According to r2SCAN meta-GGA, shandite Rh3Sn2S2 (R-3m) has a field gradient Vzz (Rh) of 1.76 ×10²¹ V/m², a field gradient's asymmetry (Rh) of 0.39, a field gradient Vzz (S) of -1.96 ×10²¹ V/m², a field gradient's asymmetry (S) of 0.00, a quadrupole coupling size (S) of 3.30 MHz and a highest NQR line (S) of 1.65 MHz.

At the r2SCAN+rVV10 with HSE06 band edges level, a substitutional oxygen impurity at the chlorine site in Be2Te7Cl6 (Pnnm) (Wyckoff position 8h (0.14, 0.15, 0.15), chemical potentials set by the host's decomposition phases) shows a formation energy with Fermi level at valence band top (charge +1) of 1.89 eV, a formation energy with Fermi level at valence band top (charge 0) of 2.08 eV and a formation energy with Fermi level at valence band top (charge -1) of 2.77 eV.

At the an estimate of Ce³⁺'s light (PBEsol ΔSCF and a learned potential's force constants, scaled to measurement) level, NaLiCaBr4 (Pnma) shows an estimated energy of Ce³⁺'s 5d-4f emission of 3.51 eV.

According to r2SCAN+rVV10 with HSE06 band edges, a substitutional aluminum impurity at the magnesium site in CaAl2Si2-type BaMg2As2 (P-3m1) (Δμ at the growth limit of lowest defect ΔHf) has a formation energy with Fermi level at valence band top (charge +1) of -0.98 eV and a formation energy with Fermi level at valence band top (charge 0) of 0.67 eV.

In the lab, In0.25Ga0.75N (alloy, wurtzite, P63mc) shows a band gap of 2.71 eV (film, spectroscopic ellipsometry). At the CAM-B3LYP level, luzonite-type InGa3N4 (+1% uniaxial deformation along [110]) shows a theoretical smallest direct gap of 4.981 eV.

At the r2SCAN with HSE06 band edges level, a substitutional nitrogen impurity at the sulfur site in SrS3 (P-421m) (4e site at (0.18, 0.68, 0.47), most favorable growth conditions for the defect) shows a formation energy with Fermi level in mid gap of 3.05 eV.

As measured, C17H22B10 (P-1) has a volume of 9.63 Å³/atom (293 K, diffraction). According to optPBE-vdW, C17H22B10 (P-1) has a volume of 9.3 Å³ per atom.

According to r2SCAN+U, a random mixed crystal of Bi2Fe1.5Al2.5O9 (Pbam) has a mixing energy of 12.0 meV/atom, an interaction parameter of 0.192 eV per shared site, a net spin moment of 0.00 μB/atom, a density of 6.26 g/cm³ and a volume above Vegard's law of 0.4 %.

According to r2SCAN meta-GGA, Sc2Ga2Te (R-3m) has a wavelength (dip in reflectance) of 410 nm and a reflectance (dip in reflectance) of 40 %.

At the r2SCAN meta-GGA level, ZnAlAsS (R3m) shows a work of adhesion to Ag(001) by r2SCAN of 0.59 J/m², an energy of the interface with Ag(001) by r2SCAN of 1.06 J/m² and a wetting ratio with Ag(001) by r2SCAN of 0.30.

At the r2SCAN+SOC level, Cs4AuCl3 (Pm-3m) shows a mean electron mass of 0.64 electron masses.

According to r2SCAN+rVV10, amorphous Si0.6Mg0.4O0.625N0.65 (remark: a learned potential made the glass) has a density of 2.93 g/cm³.